DFT results

crystal  symmetry  case  measured  theory  remark  result
FrAu2As  Cmcm  -  -  r²SCAN+rVV10 shifted to the HSE06 gap  -  theoretical offset of the absorption onset above the band gap 0.12 eV; E_onset (direct absorption, α = 10/μm) 1.98 eV; theoretical maximum power conversion efficiency of a 0.5 μm thick solar cell from direct absorption 27.4 %
Pb2NpO5  Immm  -  -  HSE06 hybrid DFT  -  theoretical band-gap energy 3.0 eV
Fe7Pd  R-3m  -  -  HSE06 hybrid DFT  -  heat of formation -0.1 eV per atom
monoclinic HfO2  P21/c  Sc on Hf's site next to W on Hf's site  -  r2SCAN meta-GGA  -  relative energy of the most stable configuration found at 4.54 Å separation (q = +1, closest pair set to zero) 0.24 eV
Ca4BiNTe  Cmcm  calculated at 600 K  -  r²SCAN+rVV10  -  κph ∥ a 2.0 W/m·K; lattice thermal conductivity along [010] 1.2 W/m·K; κL along c 2.0 W/m·K
B19 Ti2NiCu  Pmm2  -  -  r2SCAN meta-GGA  -  electric field gradient Vzz at Ni 2.49 ×10²¹ V/m²; ηQ(Ni) 0.08; magnitude of the Ni quadrupole coupling constant 9.77 MHz; frequency of the uppermost Ni NQR line 4.89 MHz; electric field gradient Vzz at Cu 0.66 ×10²¹ V/m²; ηQ(Cu) 0.77
C13H18F3NO4  P21  -  -  r²SCAN+rVV10 shifted to the HSE06 gap  -  E_onset (direct absorption, α = 1/μm) 5.39 eV; theoretical offset of the absorption onset above the band gap 0.02 eV; E_onset (direct absorption, α = 10/μm) 5.51 eV; α at 589 nm (direct transitions only) 0.00 per μm; theoretical maximum power conversion efficiency of a 0.5 μm thick solar cell from direct absorption 0.0 %
Ca6Ge2O  Fm-3m  electrons  -  HSE06 + spin-orbit coupling  -  highest power factor normalised by the relaxation time at room temperature 5.3 ×10¹⁰ W/(m K² s); highest power factor normalised by the relaxation time at 600 K 20 ×10¹⁰ W/(m K² s); highest power factor normalised by the relaxation time at 900 K 43 ×10¹⁰ W/(m K² s)
Zn3In2Se6  R3  [11-20] axis strained uniaxially by +0.75%  -  r2SCAN meta-GGA  -  hole conductivity effective mass (directional harmonic mean) 0.384 m_0; strain energy 0.241 meV atom⁻¹; uniaxial stress (tension positive) 0.446 GPa
BaAg6Sb2  P4/mmm  -  -  r2SCAN meta-GGA  -  intraband plasma frequency 4.32 eV; vF,rms 8.64 ×10⁵ m/s; bulk resistivity × electron mean free path 24.1 ×10⁻¹⁶ Ω m²; plasma frequency along the direction where it is lowest 4.31 eV; largest principal plasma frequency 4.33 eV; ρλ product along the best axis 23.8 ×10⁻¹⁶ Ω m²
RbF(100) (Fm-3m) on a RbYS2(11-20) (R-3m) substrate, lattice match 2  -  -  -  r²SCAN+rVV10  -  work of separation 0.482 J/m2; shortest nearest-neighbour distance across the interface 2.21 Å; dipole potential step across the interface -1.92 eV
chalcopyrite AgInTe2  -  calculated at 300 K  thermal conductivity = 2.05 W/(m K) (polycrystal, 295 K, laser flash)  r²SCAN+rVV10  -  lattice contribution to the thermal conductivity 1.6 W/m·K; lattice thermal conductivity κ_pure of isotopically pure material 1.6 W/m·K; lattice contribution to the thermal conductivity with 100 nm grains 0.90 W/m·K; lattice component of thermal diffusivity 1.3 mm²/s; CV per unit volume 1.21 MJ/(m³ K); heat-capacity-weighted mean anharmonic linewidth relative to frequency (%) 5.0
YZn(100) (Pm-3m) on a TiSi2(010) (Cmcm) substrate  -  -  -  r²SCAN+rVV10  -  work of separation 3.95 J/m2; shortest nearest-neighbour distance across the interface 2.94 Å; work function of YZn minus that of TiSi2 -2.12 eV
Sc4Pt2CuAu  R-3m  -  -  r2SCAN meta-GGA  -  volume 18 Å³/atom
V3Mo2Cr  Cmmm  -  -  r2SCAN meta-GGA  -  ρλ product along the least favorable axis 12.7 ×10⁻¹⁶ Ω m²
UFeSn  P-62m  -  -  GGA-PBEsol  doubtful  net magnetic moment μ 0.4 Bohr magnetons per atom
Mg5CdO6  P2/m  -  -  GGA-PBEsol  -  lowest optical-branch frequency at the BZ center (negative for an imaginary mode) 131.9 cm⁻¹; κl,avg (300 K) 9.109 W/m·K; lattice thermal conductivity (κxx + κyy + κzz)/3 at room temperature with one isotope per element 9.394 W/m·K
Ir3Zn5  Cmmm  -  -  r2SCAN meta-GGA  -  colour parameter L* 78; redness (a*) 0.00; colour coordinate b* 3; CIELAB chroma C* 3
amorphous O-La-Al (20 at.% La and 20 at.% Al, balance O)  -  point defect N_i, site average at EF = Ev, μ from the N2 molecule  -  HSE06 hybrid DFT  this method failed its lab check; a learned potential made the glass  defect formation enthalpy in charge state +1 0.93 eV; defect formation enthalpy in charge state 0 3.15 eV; defect formation enthalpy in charge state -1 5.83 eV; defect formation enthalpy in charge state -2 9.28 eV; defect formation enthalpy in charge state -3 12.11 eV
CuScS2  P3m1  -  -  r2SCAN meta-GGA  -  electric field gradient Vzz at Cu -1.78 ×10²¹ V/m²; ηQ(Cu) 0.00; magnitude of the Cu quadrupole coupling constant 9.45 MHz; frequency of the uppermost Cu NQR line 4.73 MHz; electric field gradient Vzz at Sc 0.56 ×10²¹ V/m²; ηQ(Sc) 0.00
Ag3Co2Cl8  C2/m  -  -  r²SCAN+U  -  net magnetic moment μ 0.4 Bohr magnetons per atom
Mg5NiRh4  P4/mmm  -  -  r2SCAN meta-GGA  -  ρλ product along the least favorable axis 18.4 ×10⁻¹⁶ Ω m²
Heusler YAu2In  -  -  -  PBEsol + spin-orbit coupling  -  superconducting pairing gap 0.32 meV; spread in the pairing gap Δ 60 %; London magnetic penetration depth 44 nm; coherence length ξ 300 nm; electronic heat capacity coefficient renormalised by electron-phonon coupling 7.2 mJ/(K² mol of formula units); N(EF) for both spins 0.42 per eV per atom
Sn2Si6C7Ge  Cm  neutral point defect Sn_Si (site 4 of 6), relative to the pure elements, supercell of 32 atoms  -  HSE06 hybrid DFT  doubtful: it includes the strain energy of another functional's geometry  defect formation energy 2.0 eV
VMnRu  I4mm  -  -  r2SCAN meta-GGA  -  bare intraband plasma frequency ħω_p 3.18 eV; minimum unscreened plasma energy over polarizations 2.28 eV; energy of the lowest-lying plasmon 11.70 eV; solar absorptance at zero transmittance 40 %; VLT (10 nm film) 12 %; bandwidth of hyperbolic dispersion 0.00 eV
Na6Pb3P4S16  R3m  -  -  r2SCAN meta-GGA  -  NLO coefficient d_powder 14.7 pm/V; largest second-harmonic generation d coefficient for all-parallel polarisations 19.8 pm/V; Miller's delta 0.212 pm/V
Cu3MoO6  Pa-3  temperature: 300  -  Boltzmann equation in r²SCAN+U  -  mean phonon Γ/ω (r2SCAN+U, 300 K) 6.4 %; r2SCAN+U coherence fraction κC/(κP + κC) at room temperature 37 %
YPdAl  Pbcm  -  -  r2SCAN meta-GGA  -  electric field gradient Vzz at Al -1.47 ×10²¹ V/m²; ηQ(Al) 0.27; magnitude of the Al quadrupole coupling constant 5.20 MHz; frequency of the uppermost Al NQR line 1.54 MHz
Ca4SiN4  P21/c  -  -  r2SCAN meta-GGA  -  average net Bader charge per Ca atom 1.43 e; average net Bader charge per Si atom 3.05 e; average net Bader charge per N atom -2.19 e
Ba3Ag4In2  C2/m  -  -  r2SCAN meta-GGA  -  colour parameter L* 80; redness (a*) 2; colour coordinate b* 8; CIELAB chroma C* 8
Ge5Si3Se8S8  P222  -  -  HSEsol  -  theoretical band-gap energy 2.5 eV
CsPbNbS4  P21/m  -  -  r²SCAN+rVV10  -  heat of formation -1.1 eV per atom